Computed values

* RbLiH2Br2Cl2 [C2], C2 order with 44% unlike pairs: GGA-PBEsol mean atomic volume 24.8 A^3/atom
* ScPdCuGe2 [I-4m2], -2.4% biaxial strain in the (001) plane: r²SCAN+D3(BJ)-ATM mean atomic volume 15.8 A^3/atom
* Sc4Ni3Sn4 [R3]: r²SCAN mean atomic volume 20.6 A^3/atom
* tetragonal ordered Al0.5In0.5O [I4mm, #107]: r²SCAN mean atomic volume 15.0 A^3/atom
* monoclinic K2Mg3F8 [C2/m, #12]: r²SCAN mean atomic volume 14.7 A^3/atom
* rhombohedral WGa2 [R-3m, #166]: BEEF-vdW mean atomic volume 17.2 A^3/atom
* trigonal CrTe2 [P3m1, #156]: r²SCAN+rVV10 mean atomic volume 25.9 A^3/atom
* trigonal Ba3MgSb2O9 [P-3m1, #164]: r²SCAN mean atomic volume 13.7 A^3/atom; vs experiment: Ba3MgSb2O9 (P63/mmc): volume 14.21 Å³/atom (diffraction)
* orthorhombic Al2Ga2SbAs3 [Pmm2, #25]: MACE-MPA-0+D3(BJ) (machine-learned potential) mean atomic volume 24.1 A^3/atom
* tetragonal LaPdAuSn2 [P4/nmm, #129]: vdW-DF-C09 mean atomic volume 23.1 A^3/atom
* tetragonal Ta2V2GeSi [P4mm, #99]: SevenNet-0 (machine-learned potential) mean atomic volume 15.1 A^3/atom
* TlO3Cl [R3m]: SevenNet-l3i5 (machine-learned potential) (remark: doubtful: it relaxed to a cell whose proportions differ from the given one's by over 8%) mean atomic volume 18.9 A^3/atom
* rhombohedral Ba3V2O8 [R-3m, #166], under biaxial strain of -1.5% in the (0001) plane: r²SCAN+SOC mean atomic volume 15.6 A^3/atom; vs experiment: unstrained Ba3V2O8 (R-3m): volume 15.70 Å³/atom (diffraction)
* K2TiPo3 [C2/c]: r²SCAN+rVV10 mean atomic volume 38.0 A^3/atom
* hexagonal PrCd2 [P6/mmm, #191]: r²SCAN mean atomic volume 26.1 A^3/atom; vs experiment: PrCd2 (P-3m1): volume 25.29 Å³/atom (diffraction)
* tetragonal MgRhIn [I4mm, #107]: r²SCAN mean atomic volume 17.3 A^3/atom
* sodalite-type Ca4Al6O13: r²SCAN+rVV10 mean atomic volume 14.7 A^3/atom; vs experiment: volume 15.12 Å³/atom (diffraction)
* hexagonal Ti4AuZnN2 [P-6m2, #187]: r²SCAN mean atomic volume 13.2 A^3/atom
* Rh2GeAs [Pmc21]: r²SCAN mean atomic volume 15.3 A^3/atom
* orthorhombic Ba2Bi3 [Immm, #71]: r²SCAN+rVV10 mean atomic volume 38.6 A^3/atom; vs experiment: volume 38.43 Å³/atom (293 K, diffraction)
* trigonal MgBeSiC2 [P3m1, #156]: r²SCAN mean atomic volume 9.5 A^3/atom
* triclinic C12H20Cl2PdS2 [P-1, #2]: r²SCAN+rVV10 mean atomic volume 9.4 A^3/atom
* orthorhombic CaCo2O3 [Cmmm, #65]: r²SCAN mean atomic volume 12.0 A^3/atom
* SnxIr1−xO2 (x = 0.25) [P4_2/mnm, #136], disordered solid solution: r²SCAN mean atomic volume 11.0 A^3/atom